Simulation summary

- Sr2Cu3AuGe4 (P-4m2): r2SCAN plasma frequency 5.59 eV, rms Fermi velocity 7.88 ×10⁵ m/s, resistivity times mean free path 12.8 ×10⁻¹⁶ Ω m², lowest plasma frequency 4.64 eV, highest plasma frequency 6.02 eV, resistivity times mean free path along best axis 11.1 ×10⁻¹⁶ Ω m²
- WP2/AlN(0001): r2SCAN with HSE06 band edges (remark: this method failed its lab check) electron barrier 2.73 eV, hole barrier 2.87 eV
- RhSF (P3m1): r2SCAN+rVV10 electron mass (in the ab plane) 1.7 m_e, electron mass (along c) 1.5 m_e
- LaPt2Au3 (Imm2): r2SCAN unscreened plasma energy of free electrons 2.43 eV, least unscreened plasma energy over polarisations 2.24 eV, lowest plasmon 23.76 eV, sunlight absorbed by an opaque piece 44 %, daylight through a 10 nm film 20 %, width of hyperbolic range 0.00 eV
- Y2Pd4Ga3Ge (P-4m2): r2SCAN bulk modulus 118 GPa
- Bi4Sc4TiSn3O24 (Cmm2): HSE06 computed band gap with spin-orbit coupling 2.48 eV
- TlBe2MoF8 (R-3): r2SCAN+U site moments (Mo) 1.78 μB
- Zr2PdAu3Al2 (P3m1): EAM (force field) elastic constant C44 17.75 GPa, Poisson's ratio (Hill average) 0.432, longitudinal speed of sound in a polycrystal 3.464 km/s, transverse speed of sound in a polycrystal 1.198 km/s, elastic Debye temperature 149.9 K
- Zr2NiAl3 (01-15) (R-3m), ISPIN = 1: PBEsol surface energy 2.03 J/m2
- NiCu2P (R3m): r2SCAN elastic constant (C11) 239 GPa, elastic constant (C12) 180 GPa, elastic constant (C13) 91.8 GPa, elastic constant (C33) 195 GPa, elastic constant (C44) 45.2 GPa, elastic constant (C14) -6.1 GPa
- ZrV(PO4)3 (R3c): r2SCAN field gradient Vzz (Zr) 6.78 ×10²¹ V/m², field gradient's asymmetry (Zr) 0.00, quadrupole coupling size (Zr) 28.9 MHz, highest NQR line (Zr) 8.66 MHz, field gradient Vzz (V) 0.152 ×10²¹ V/m², field gradient's asymmetry (V) 0.00
- Al2O3 (P63/mmc): HSE06+BSE binding energy of the lowest direct exciton 0.523 eV, energy of the lowest bright exciton 5.714 eV, refractive index at 589 nm with excitons 1.734; vs expt.: Al2O3 (R-3c): exciton binding 0.13 eV (from a model of the critical points, by vacuum ultraviolet spectroscopy); Al2O3 (phase not stated): refractive index 1.76 (mean index)